The element argon has an ionization potential of 1521 kJ/mol.

What is the ionization potential of thorium? It is 609 kJ/mol.